DFT results

InNi6Sb (#187) / PBEsol+DMFT / Sommerfeld coefficient γ: 15.832 mJ/(mol K²)
CaNiPN, (100) film, about 7 Å thick (on the ordered crystal's own axes) / PBEsol+DMFT / Sommerfeld coefficient γ: 3.192 mJ/(mol K²)
GaV2C MAX phase, (0001) in-plane biaxial strain of +2%, no out-of-plane cell relaxation / PBEsol+DMFT / Sommerfeld coefficient γ: 6.676 mJ/(mol K²)
hexagonal FeGe (#191) / PBEsol+DMFT / Sommerfeld coefficient γ: 40.20 mJ/(mol K²) [lab value: FeGe (P213): Sommerfeld coefficient = 10.6 mJ/(mol K²) (at low temperatures, from the heat capacity, on single crystals)]
Ga2PdSr(11-20) (#166), 4.3 Å thick / PBEsol+DMFT / Sommerfeld coefficient γ: 4.392 mJ/(mol K²)
NiAu2In4 (R-3m) / PBEsol+DMFT / Sommerfeld coefficient γ: 7.469 mJ/(mol K²)
Ni2In (Fd-3m) / PBEsol+DMFT / Sommerfeld coefficient γ: 17.217 mJ/(mol K²)
ordered Ti0.5Zr0.5Zn (#225), fixed HfZrZn2 cell / PBEsol+DMFT / Sommerfeld coefficient γ: 1.270 mJ/(mol K²)
Cu4NiRh2 (#139) / PBEsol+DMFT / Sommerfeld coefficient γ: 31.150 mJ/(mol K²)
L12 Co3Ti (#221), biaxial ε_∥ = -1.2%, (111) plane / PBEsol+DMFT / Sommerfeld coefficient γ: 23.444 mJ/(mol K²)
MoTa7 (#123) / PBEsol+DMFT / Sommerfeld coefficient γ: 22.000 mJ/(mol K²)
Ga2Ni2LaMg (#164) / PBEsol+DMFT / Sommerfeld coefficient γ: 9.744 mJ/(mol K²)